Compound, Symmetry, System, Theory, Remark, Result, lab value
RaMnTeO6, P312, "neutral Ra interstitial, 27-atom cell", r2SCAN meta-GGA, -, largest atomic shift in the host crystal 0.531 Å, -
Cs2Pu3RuO12, "C2/m, no. 12", -, r2SCAN meta-GGA, -, energy above the hull (EAH) 75 meV atom⁻¹; cohesive energy 5.20 eV per atom; ρ 6.76 g/cc, -
potassium tetrathiomolybdate (K2MoS4), "Pnma, no. 62", -, r2SCAN+rVV10, -, "constant-volume specific heat (Cv, 298 K) 0.524 J/(g K)", -
alpha-cristobalite silica, "P4_12_12, no. 92", -, r2SCAN meta-GGA, -, bulk modulus K 15 GPa, "bulk modulus 16.4 GPa (single crystal, Brillouin scattering)"
TlCoScCl6, "C2, no. 5", -, r2SCAN+U+rVV10, -, splitting between the top valence band and the next same-spin band 0.06 eV, -
TaNi4Cu, "F-43m, no. 216", -, TM, -, calculated energy gap 0.00 eV, -
Mg2O(SO4), "C2/m, no. 12", -, r2SCAN meta-GGA, -, ε_inf 2.38; refraction index 1.54; n_max − n_min 0.024; reflectance R (hν < Eg) 0.046; electronic polarizability volume 7.60 Å³ per formula unit; highest infrared-active longitudinal optical mode frequency 1313 1/cm, -
Sr2CaBN3, P4/mmm, "O on N's site, site 1a at 0 0 0", HSE06 hybrid DFT, further charges may be stable, (+/0) level relative to the valence band maximum 1.70 eV; donor ionization energy (+/0) 0.00 eV, -